{"formula": "Au2 Cs1 Sb1", "sg": "I4_1/amd, #141", "xc": "HSE06", "ΔE_f [eV atom⁻¹]": -0.37}
{"formula": "F6 H3 N1", "sg": "P2_1, #4", "xc": "r²SCAN+D3", "ΔE_f [eV atom⁻¹]": -1.21}
{"formula": "Al3 Ge2 Sc3 Si1", "sg": "P-62m, #189", "xc": "PBEsol", "ΔE_f [eV atom⁻¹]": -0.61}
{"formula": "Ba1 Ge1 Li1 Sn1", "sg": "Cmcm, #63", "xc": "r2SCAN", "ΔE_f [eV atom⁻¹]": -0.60}
{"formula": "BaUO4", "sg": "P-1", "xc": "r²SCAN+rVV10", "ΔE_f [eV atom⁻¹]": -3.33, "experimental value": "BaUO4 (Pbcm): formation enthalpy -1988 kJ/mol, or -3.434 eV/atom"}
{"formula": "Bi1 Pd1", "sg": "P6_3/mmc, #194", "xc": "PBE", "ΔE_f [eV atom⁻¹]": -0.31}
{"formula": "ordered Ta0.5Nb0.5Ru", "sg": "P4/mmm, #123", "xc": "PBEsol", "ΔE_f [eV atom⁻¹]": -0.26}
{"formula": "I3 K1", "sg": "C2/m, #12", "xc": "rev-vdW-DF2", "ΔE_f [eV atom⁻¹]": -0.74, "experimental value": "I3 K1 (phase not stated): formation enthalpy -328 kJ/mol (298 K)"}
{"formula": "Li3MnP2", "sg": "I-42d", "xc": "r2SCAN", "ΔE_f [eV atom⁻¹]": -0.70}
{"formula": "Si", "sg": "C2/c", "case": "no spin", "xc": "PBE", "ΔE_f [eV atom⁻¹]": 0.26}
{"formula": "Cl4 Lu1 Rb1", "sg": "Pbcn, #60", "xc": "r²SCAN+rVV10", "ΔE_f [eV atom⁻¹]": -2.54}
{"formula": "Cs2NiSb2", "sg": "I4/mmm", "xc": "r2SCAN", "ΔE_f [eV atom⁻¹]": -0.35}